Computed values

Q: What does BEEF-vdW give for La3Rh4Ga4 (Immm, #71)?
A: The DOS near EF (about ±0.4 eV) is 0.707 states/eV per atom.

Task: estimate the DFT-r2SCAN result for Cu2PdGe (I-4m2).
Answer: hyperbolic window width 0.00 eV and absorptive part ε2 of the interband dielectric function averaged from 800 to 2500 nm 30

Task: estimate the r2SCAN+U result for ZrNb2V2O6 (Cmcm, #63).
Answer: volume per atom 11.3 Å³ per atom

Task: estimate the DFT-r2SCAN result for Be3In2Te4 (I-4m2, #119) (NSP calculation).
Answer: volume per atom 25.9 Å³ per atom

Task: estimate the DFT-r2SCAN result for BaIr2Sn2 (P4/nmm, #129).
Answer: electric field gradient Vzz at Ba 2.69 ×10²¹ V/m², barium electric field gradient (EFG) asymmetry parameter 0.00, abs(CQ) for Ba 15.3 MHz and highest zero-field quadrupole resonance frequency of the Ba nuclei 7.67 MHz

Task: estimate the DFT-r2SCAN result for MgHf2Al3 (P6_3/mmc, #194).
Answer: orbital-resolved DOS at EF for Hf 5d (eV⁻¹ per Hf atom) 1.14 and orbital-resolved DOS at EF for Al 3p (eV⁻¹ per Al atom) 0.13

Q: What does DFT-HSE06 give for a (1 0 0) slab of RbSrSb (P4/nmm, #129) (t_film = 14.0 Å)?
A: The conduction band minimum below the vacuum level is 2.25 eV.

Q: What does DFT-r2SCAN give for Mg2ScNbO6 (R3)?
A: The dominant Raman mode frequency is 241 cm^-1, the percent area of the most intense Raman band is 19, the scattering efficiency of the strongest Raman line is 150 ×10⁻⁹ per cm per sr, the spectrally integrated Raman efficiency (all bands) is 810 ×10⁻⁹ per cm per sr and the mean optical dielectric constant is 4.20.

Q: What does DFT-HSE06 give for a N substitutional on O in LuYO2(O2) (Cm, #8) (Wyckoff position 2a (0.59, 0, 0.78))?
A: The (+2/+3) CTL above the VBM is 0.44 eV, the (+2/+3) CTL below the CBM is 5.41 eV, the (+1/+2) CTL above the VBM is 0.73 eV, the (+1/+2) CTL below the CBM is 5.12 eV, the (0/+1) CTL above the VBM is 2.11 eV and the donor ionization energy (0/+1) is 3.75 eV.

Task: estimate the DFT-PBEsol result for CaFeOS (P2_1, #4) ((100)-plane biaxial strain: -2.4%).
Answer: volume per atom 16.1 Å³ per atom
As measured, unstrained CaFeOS (P63mc) has a volume of 17.29 Å³/atom (293 K, diffraction).

Q: What does r2SCAN+U give for NiTeO4 (Imma, #74)?
A: The ΔE_hull is 169 meV/atom, the theoretical density is 5.29 g/cm^3 and the formation energy per atom including spin-orbit coupling is -1.039 eV atom⁻¹.

Q: What does DFT (LDA) give for antifluorite K2OsBr6?
A: The total magnetic moment per atom is 0.22 Bohr magnetons per atom.